DFT-PBEsol gives the titanium cobalt hydride TiCoH₃ (space group #63) a ρ_calc of 5.55 g/cm3 and a DOS(EF) of 0.54 per eV per atom. rev-vdW-DF2 gives cristobalite-type BAsO₄ an average volume per atom of 11.4 Å3/atom. Experimentally, it has a volume of 11.26 Å³/atom (diffraction).